- RuAgSn4 (No. 97): r2SCAN+rVV10 modulus of rigidity 44 GPa, Young's modulus (Y) 117 GPa
- Cu2CdHfSe2Te2 (Fmm2): HSE cell volume per atom 27.6 Å³/atom
- LaPdTl (10-10) (No. 189), a half layer of LaPdTl termination above Tl: r²SCAN isotropic part of the surface stress tensor (positive for tension) 0.8 N/m
- Ca2Ge3O8 (No. 12), calcium vacancy: r2SCAN with HSE06 band edges (remark: further charges may be stable) E_ZPL (electron capture, initial charge -1) 2.99 eV, d_FC (electron capture, initial charge state -1) 1.27 eV, average phonon energy for electron capture in charge state -1 65 meV, Huang–Rhys factor S (lower bound, electron capture, q = -1) 19.4, classical barrier for electron capture by multiphonon emission at a center of charge -1 0.59 eV, luminescence band maximum for radiative capture of an electron by the defect with charge -1 1.72 eV
- ordered Ge0.5Si0.5C (No. 187), pressurized to 4.5 GPa: mTASK computed smallest direct gap 2.399 eV
- Ba2LaBiO6 (No. 201): r²SCAN cell volume per atom 17.1 Å³/atom
- LaCuAlSi2 (No. 119): r²SCAN free-carrier plasma energy without interband screening 4.80 eV, minimum principal-axis bare plasma energy ħω_p,min 3.78 eV, lowest plasmon energy 14.82 eV, localized surface plasmon resonance quality factor −ε_1/ε_2 at 633 nm 0.10, fraction of incident sunlight absorbed by an opaque specimen 42 %, visible transmittance T_vis at a film thickness of 10 nm 27 %
- HfAu3 (0 2 1) (No. 59), HfAu3 termination above HfAu3: r²SCAN surface energy per unit area 1.18 J/m^2
- AgAsO3 (C2/m): r²SCAN cell volume per atom 12.2 Å³/atom; vs observed: AgAsO3 (Pca21): volume = 13.57 Å³/atom (diffraction)
- PbC4NH5S2 (P-1), electrons: r2SCAN with spin–orbit coupling 300 K Seebeck coefficient when doped to 1e+18 carriers per cubic centimeter -638 uV/K, 300 K Seebeck coefficient when doped to 1e+19 carriers per cubic centimeter -440 uV/K, 300 K Seebeck coefficient when doped to 1e+20 carriers per cubic centimeter -249 uV/K, 300 K Seebeck coefficient when doped to 1e+21 carriers per cubic centimeter -90 uV/K
- RbUS3 (No. 221): r2SCAN+rVV10 DOS-weighted average of E − E_VBM over occupied S 3p states -2.05 eV
- YZn3P3 (No. 194), neutral phosphorus vacancy, Wyckoff position 2d (1/3, 2/3, 0.75), P-rich conditions: r²SCAN defect formation energy 2.51 eV
- BaTeI (No. 71): r2SCAN+rVV10 mass density 5.01 g/cm^3, energy relative to the most stable decomposition products 32 meV per atom, cohesive energy 3.81 eV atom⁻¹
- Ba2CuZn6Ga (No. 166): r²SCAN free-carrier plasma energy without interband screening 3.20 eV, minimum principal-axis bare plasma energy ħω_p,min 2.93 eV, lowest plasmon energy 10.46 eV, localized surface plasmon resonance quality factor −ε_1/ε_2 at 633 nm 0.32, fraction of incident sunlight absorbed by an opaque specimen 37 %, visible transmittance T_vis at a film thickness of 10 nm 22 %
- TlAg2CrF8 (No. 10): r2SCAN+U E_hull 48 meV per atom, mass density 5.66 g/cm^3, energy of formation including the spin-orbit interaction -2.043 eV atom⁻¹
- MnCo5Zn2 (No. 139): r²SCAN magnitude of the Zn quadrupole coupling constant 1.79 MHz, highest-frequency Zn NQR line 0.537 MHz
- TaFe2Ir (P4/mmm): r²SCAN Ta quadrupolar asymmetry parameter η_Q 0.00, V_zz at the Fe nucleus 5.22 ×10²¹ V/m²
- ScPd2Si (No. 62): r²SCAN product of resistivity and electron mean free path along the least favourable axis 35.8 ×10⁻¹⁶ Ω m²
- Mg2Zn17 (No. 166): r²SCAN ω_p 6.01 eV, Fermi velocity v_F (rms) 8.88 ×10⁵ m/s, ρλ 12.9 ×10⁻¹⁶ Ω m², lowest plasma frequency ω_p 5.88 eV, Drude plasma energy (maximum over directions) 6.08 eV, ρ × λ (best axis) 12.7 ×10⁻¹⁶ Ω m²
- HfNbIr2 (P4/mmm): r²SCAN real part ε_1 of the complex permittivity for 633 nm light 10, imaginary dielectric function ε_2(633 nm) 21
- MgAl4O7 (C2/c): r2SCAN with spin–orbit coupling valence-band spin splitting 0.00 meV, linear spin-splitting coefficient for holes 0.00 eV Å, SOC-induced conduction-band spin splitting 0.00 meV, SOC-induced spin-splitting parameter α (conduction band) 0.00 eV Å
- AgAsS2 (No. 15): r²SCAN hole eff. mass (15° from a) 0.30 mₑ, m_h* (∥ b) 0.50 mₑ, effective mass of holes at 15° to the ab-plane normal 1.9 mₑ
- Y6Si2AsSe3 (No. 12): r²SCAN reflectance (λ = 450 nm) 32 %, reflectance (λ = 550 nm) 33 %, reflectance (λ = 633 nm) 35 %, reflectance (λ = 650 nm) 35 %
- SrSnS3 (No. 62), holes in the valence band: HSE06 with spin–orbit coupling 900 K Seebeck coefficient when doped to 1e+18 carriers per cubic centimeter 714 uV/K, 900 K Seebeck coefficient when doped to 1e+19 carriers per cubic centimeter 516 uV/K, 900 K Seebeck coefficient when doped to 1e+20 carriers per cubic centimeter 318 uV/K, 900 K Seebeck coefficient when doped to 1e+21 carriers per cubic centimeter 126 uV/K